Calculated properties

At the DFT-r2SCAN level, Ba2ZnCu in P4/mmm shows an atomic volume of 32.2 Å³ per atom. At the r²SCAN+U+rVV10 level, trigonal FeIrCl6 in P-31c shows an atomic volume of 22.4 Å³ per atom. At the DFT-r2SCAN level, CuP in Cmcm shows an atomic volume of 14.7 Å³ per atom. At the DFT-r2SCAN level, tetragonal NaAlSe2 in I4/mcm shows an atomic volume of 23.1 Å³ per atom. Experiment gives NaAlSe2 (C2/c) a volume of 24.88 Å³/atom (diffraction). At the r²SCAN+rVV10 level, tetragonal Rb2In7Bi in P4mm shows an atomic volume of 31.8 Å³ per atom. According to PET-OMAD-S (machine-learned potential), tetragonal Ti4TaC5 in I4/m has an atomic volume of 10.1 Å³ per atom. At the DFT-PBEsol level, Na3CrO4 in I-42m shows an atomic volume of 13.7 Å³ per atom. At the DFT-r2SCAN level, orthorhombic TmNiGe in Pnma shows an atomic volume of 16.9 Å³ per atom. According to DFT-r2SCAN, MnCoPd2Ge8 in I4mm (remark: not the ground state) has an atomic volume of 16.4 Å³ per atom. At the DFT-r2SCAN level, tetragonal Y2Pd5Si2 in P4/mmm shows an atomic volume of 17.1 Å³ per atom. At the DFT-r2SCAN level, tetragonal sodium carbide (Na2C2) in I41/acd shows an atomic volume of 17.7 Å³ per atom. When Na2C2 (I41/acd) is measured, the volume is 18.29 Å³/atom (diffraction). At the DFT-r2SCAN level, monoclinic Na2Sr2MoO6 in C2/m shows an atomic volume of 15.9 Å³ per atom. At the DFT-r2SCAN level, tetragonal Zr4LiAg in P4/mmm shows an atomic volume of 21.5 Å³ per atom. At the DFT-r2SCAN level, tetragonal K4W3O10 in I4/mmm shows an atomic volume of 13.2 Å³ per atom. At the r²SCAN+D4 level, V2W2O11 in R-3m shows an atomic volume of 13.9 Å³ per atom. At the DFT-PBEsol level, monoclinic In3SbS6 in P21/m shows an atomic volume of 22.8 Å³ per atom.